According to r2SCAN+U+rVV10, Tl2NiBr6 (Fm-3m) has a Ni magnetic moment of 1.04 μ_B and a Br magnetic moment of -0.12 μ_B.
At the DFT (r2SCAN) level, GaAuS2 (Cc) shows an elastic constant C44 of 20.8 GPa, an elastic constant C55 of 35.6 GPa, an elastic constant C66 of 23.5 GPa, an elastic constant C15 of 12.8 GPa, an elastic constant C25 of 5.4 GPa and an elastic constant C35 of 6.9 GPa.
Experimentally, FeIr3 (chengdeite, Pm-3m) has a density of 19.3 g/cm³ (X-ray density). According to DFT (r2SCAN), FeIr3 (I4/mmm) has a density ρ of 19.05 g/cc, a ΔE vs. competing phases of 16 meV/atom, an energy of cohesion of 6.61 eV atom⁻¹ and a density of states at the Fermi energy of 0.62 per eV per atom.
At the TM level, SrGaTaO5 (C2/c) shows an atomic volume of 14 Å^3/atom.
According to r2SCAN+rVV10 shifted to the HSE06 gap, C10H10N4O (P-1) has an optical absorption edge at 1 μm⁻¹ (direct transitions only) of 3.84 eV, a theoretical optical absorption onset relative to E_g of 0.00 eV, an optical absorption edge at 10 μm⁻¹ (direct transitions only) of 3.92 eV, an α at 589 nm (direct transitions only) of 0.00 per μm and an ideal solar conversion efficiency of a 0.5 micron thick PV cell without phonon-assisted absorption of 0.2 %.
According to DFT (r2SCAN), YCoAg (Cmcm) has an elastic constant C11 of 84.6 GPa, an elastic constant C12 of 57.6 GPa, an elastic constant C13 of 54.3 GPa, an elastic constant C22 of 140 GPa, an elastic constant C23 of 54.5 GPa and an elastic constant C33 of 119 GPa.
According to DFT (r2SCAN), Ta4InS8 (P63/mmc) has an unscreened free-electron (Drude) plasma energy of 2.14 eV, a lowest of the three principal unscreened plasma energies of 0.25 eV, an energy of the lowest plasmon mode of 1.15 eV, an energy width of the transparent range above the plasmon of 1.03 eV, a percentage of solar radiation absorbed by an opaque slab of 71 % and a visible transmittance T_vis at a film thickness of 10 nm of 72 %.
According to Boltzmann equation in the hybrid HSE06, with Mo's mass set to 127.6, double perovskite MoMnBa2O6 (temperature: 300, mass of: Mo, mass: 127.6) has an average phonon linewidth-to-frequency ratio at 300 K from the HSE06 Boltzmann transport equation with the mass of one element altered of 3.10 %, a HSE06-BTE ratio of four-phonon to total scattering for heat-conducting modes at T = 300 K, with the mass of one atomic species altered of 14.5 % and a κ_L-weighted median phonon MFP at 300 K (HSE06 BTE, one element's atomic mass modified) of 7.7 nm.
At the DFT (r2SCAN) level, Hf2BN (Cmcm) shows a reflectance trough wavelength of 470 nm and a R at the reflectance dip of 40 %.
At the r2SCAN + SOC level, valence-band holes in SnMgN2 (I-42d) shows a (PF/τ)_max (300 K) of 28 ×10¹⁰ W/(m K² s), a (PF/τ)_max (600 K) of 66 ×10¹⁰ W/(m K² s) and a (PF/τ)_max (900 K) of 90 ×10¹⁰ W/(m K² s).
At the r2SCAN+U level, VZnP2O7 (P-1) shows an EFG V_zz (Zn) of 5.75 ×10²¹ V/m², a (V_xx − V_yy)/V_zz at the Zn site of 0.85, a magnitude of C_Q(Zn) of 17.0 MHz, a highest nuclear quadrupole resonance frequency of zinc of 4.60 MHz, an EFG V_zz (V) of 1.85 ×10²¹ V/m² and a (V_xx − V_yy)/V_zz at the V site of 0.77.
At the r2SCAN+rVV10 level, Al2Ca2Se5 (P-3m1) (for T = 600 K) shows an a-axis phonon thermal conductivity κ_ph of 5.2 W m-1 K-1, a lattice thermal conductivity along the b axis of 5.2 W m-1 K-1 and a c-axis phonon thermal conductivity k_ph of 0.66 W m-1 K-1.
At the DFT (r2SCAN) level, TiCe2Li3Se6 (C2/m) shows an energy above the ground-state hull of 41 meV/atom, an energy of cohesion of 4.43 eV atom⁻¹ and a density ρ of 4.78 g/cc.
According to DFT (r2SCAN), cristobalite-type BPO4 (I-4) has a large-polaron binding energy for holes of 530 meV and an electron Fröhlich polaron binding energy of 192 meV.
According to DFT (r2SCAN), GaCr4C2As (P-6m2) has a L* (CIELAB colour) of 77, an a* of 2, a CIE 1976 b* coordinate of 5 and a C* of 5.
According to DFT (r2SCAN), ordered Si0.5Ge0.5 (Imm2) (at 1.5 GPa) has a longest center-to-vertex distance in the Si coordination polyhedron of 2.410 angstrom and a volumetric strain of -1.851 %.
According to DFT (r2SCAN), Ga3MnSc3Ge2 (P-62m) has a bulk modulus B_0 of 95 GPa.
At the r2SCAN+rVV10 level, SbTe2Se6 (C2/m) shows a theoretical electronic band gap of a single layer of 0.00 eV.
According to r2SCAN+rVV10, amorphous Ti0.47Zn0.34Nb0.19Ox (remark: a learned potential made the glass; this method failed its lab check; its conductivities tend to be low) has a thermal conductivity (Allen-Feldman, 600 K) of 1.18 W m-1 K-1.
Measurements on AlCuSe2 (I-42d) find a band gap of 2.74 eV (single crystal, 77 K, photoreflectance A exciton). According to r2SCAN0, chalcopyrite AlCuSe2 (I-42d) has a theoretical bandgap energy of 3.4 eV.
At the DFT (r2SCAN) level, the (001) surface of MgOHF (Pnma) (top layer H, then half a layer of F, O and 2 Mg, from the bulk band edges) shows a surface IP of 6.9 eV.
At the DFT (r2SCAN) level, GeSeS2 (P212121) shows an E_f of -0.2 eV atom⁻¹.
At the r2SCANh level, MoV7Ta7PoO40 (Cm) shows a density ρ of 4.69 g/cc and a ΔE vs. competing phases of 25 meV/atom.
According to DFT (r2SCAN), BeCN2 (I-4m2) has an effective mass of holes in the a–b plane of 1.3 mₑ and a c-axis hole effective mass of 0.46 mₑ.